Calculated properties

Calculations on trigonal Cs3 I9 Mn2 Na1 (P-3m1, No. 164) with r²SCAN+U+rVV10 yield a mean Bader basin volume V_Bader of Cs of 40.9 Å3, a mean Bader basin volume V_Bader of Na of 9.3 Å3, a mean Bader basin volume V_Bader of Mn of 13.1 Å3 and a mean Bader basin volume V_Bader of I of 49.0 Å3.

With r²SCAN+rVV10, we obtain for K2PbBi2 (C2/m) a K 3p orbital occupancy per atom of 6.0, a potassium 3p band centre (filled states only, valence band top at zero) of -15.07 eV, a Pb 6s orbital occupancy per atom of 1.8, a lead 6s band centre (filled states only, valence band top at zero) of -8.34 eV, a Pb 6p orbital occupancy per atom of 2.4 and a lead 6p band centre (filled states only, valence band top at zero) of -2.26 eV.

With r2SCAN, we obtain for BaSr2Ag2 (P21/m) a hyperbolic window width of 0.00 eV and a mean imaginary dielectric constant ε₂ due to interband transitions at wavelengths of 800 to 2500 nm of 28.

With r2SCAN, we obtain for hexagonal B6 Cr1 Ta2 (P6/mmm, No. 191) a computed electronic band gap of 0.00 eV.

Calculations on rhombohedral Au1 Cs3 Se2 (R-3c, No. 167) with r²SCAN+rVV10 yield an E_hull of 0.0 meV/atom, an atomization energy per atom of 3.05 eV atom⁻¹, a volumetric mass density of 4.84 g cm⁻³ and a formation energy with SOC of -1.118 eV atom⁻¹.

Calculations on tetragonal Cl10 Cs3 O1 Ru2 (I4/mmm, No. 139) with r²SCAN+rVV10 yield a mean Bader basin volume V_Bader of Cs of 35.3 Å3, a mean Bader basin volume V_Bader of Ru of 11.8 Å3, a mean Bader basin volume V_Bader of O of 12.7 Å3 and a mean Bader basin volume V_Bader of Cl of 30.3 Å3.

With r²SCAN+rVV10, we obtain for triclinic C18H18Cl2N2O2 (P-1, No. 2) a V/N of 9.6 Å³/atom. In experiments on it, the volume is 10.47 Å³/atom (295 K, diffraction).

With r²SCAN+SOC, we obtain for CoPt4 (I4/mmm) a density of states within about 0.2 eV of the Fermi energy of 1.048 states/eV per atom, a maximum spin magnetic moment on a single atom of 2.166 μB and a largest orbital moment magnitude on any atom of 0.069 μB.

With r2SCAN, we obtain for monoclinic Ba1 Sr3 Zn2 (C2/m, No. 12) a shear elastic modulus of 4.5 GPa, a Young's modulus of 12.0 GPa, a Poisson's ratio of 0.35, a volumetric mass density of 3.45 g cm⁻³, an inverse volume compressibility of 11.7 GPa and a universal anisotropic index of 2.1.

Calculations on monoclinic Bi2 Cl1 Cu1 Se3 (C2/m, No. 12) (temperature: 900, bands: hse06, carriers: electrons, doping: 19) with phonons at Γ and the response to a field (r²SCAN+rVV10) yield an effective polar-optical-phonon (POP) energy of 16 meV.

With r2SCAN, we obtain for orthorhombic B5 Cu1 O10 Tb1 (Ibam, No. 72) a μ_net without 4f moments of 1 μB per formula unit and a magnetization excluding 4f moments of 0.069 T.

Calculations on a Fm-3m Rh(100) contact on P6_3mc ZnO(11-20) with r²SCAN+rVV10 with HSE06 band edges (remark: this method failed a lab check: a barrier's change between two metals on one substrate) yield a Schottky barrier to the conduction band of 0.20 eV and a Schottky barrier to the valence band of 2.32 eV.

With r²SCAN+rVV10 shifted to the HSE06 gap, we obtain for triclinic C26H22N2O10S2 (P-1, No. 2) a lowest photon energy with direct absorption coefficient α_dir ≥ 1 μm⁻¹ of 3.37 eV, a computed onset–gap separation (E_onset − E_gap) of 0.05 eV, a lowest photon energy with direct absorption coefficient α_dir ≥ 10 μm⁻¹ of 3.37 eV, a direct absorption coefficient at 589 nm of 0.00 per μm and a limiting efficiency of a 0.5-micrometre-thick solar cell based on the direct absorption spectrum of 1.8 %.

Calculations on MgZnCd2Te4 (Cm) with PBEsol yield an isotropic aggregate V_P of 3.411 km s⁻¹, a S-wave velocity of the polycrystalline material of 1.687 km s⁻¹ and an elastic Debye temperature θ_D of 177.1 K.

With HSE06, we obtain for monoclinic Ca1 N3 Ta1 Zn1 (Cc, No. 9) (remark: without LO-TO splitting) a highest Γ-point phonon frequency of 886 cm^-1.

With HSE06, we obtain for cubic Ba1 O12 Pd3 Ti4 (I23, No. 197) a computed E_g^dir of 2.02 eV and a computed band gap including spin-orbit coupling of 1.97 eV.

Calculations on orthorhombic B7 Co1 Zr3 (Cmcm, No. 63) with r2SCAN yield a Co-site V_zz of 4.61 ×10²¹ V/m², a quadrupole asymmetry parameter for cobalt of 0.53, an absolute value of the nuclear quadrupole coupling constant of cobalt of 46.9 MHz and a highest nuclear quadrupole resonance frequency of cobalt of 9.75 MHz.

With r²SCAN with HSE06 band edges, we obtain for a gadolinium atom occupying a calcium lattice site in cubic Ca2NF (calcium nitride fluoride) (Fd-3m, No. 227) a ZPL energy for hole capture by the 0 charge state of 1.95 eV and a structural relaxation energy after a defect of charge 0 captures a hole of 1.34 eV.

Calculations on the Pm-3m ZrRu(110)/Cc Cu2SnS3(010) interface with r²SCAN+rVV10 (remark: this method failed a lab check: work of separation) yield a work of separation (WoS) of 2.70 J m-2.

With r²SCAN+rVV10, we obtain for the Fm-3m ThP(100)/P6_3mc CdS(10-10) interface (remark: this method failed a lab check: work of separation) a work of separation (WoS) of 0.92 J m-2.

With r²SCAN+rVV10, we obtain for rhombohedral Pb1 Se8 Tl3 U3 (R-3m, No. 166) a nearest-neighbour U–Se distance of 2.85 Å, a nearest-neighbour Pb–Se distance of 3.05 Å and a nearest-neighbour Tl–Se distance of 3.28 Å.

Calculations on Sr2CaPt4Ga3 (P-4m2) with r2SCAN yield a Pt 5d orbital occupancy per atom of 9.2, an occupied Pt 5d band center relative to the Fermi level of -3.32 eV, a Ga 4s orbital occupancy per atom of 1.4, an occupied Ga 4s band center relative to the Fermi level of -6.62 eV, a Ga 4p orbital occupancy per atom of 2.4 and an occupied Ga 4p band center relative to the Fermi level of -3.05 eV.

Calculations on monoclinic Ag3 Cl2 F6 Ir1 (C2/m, No. 12) with r2SCAN yield an electronic density of states at the Fermi level N(E_F) of 0.071 per eV per atom.

With r²SCAN+rVV10, we obtain for tetragonal Al4 Bi4 Sc1 (P4/mmm, No. 123) a computed electronic band gap of 0.00 eV.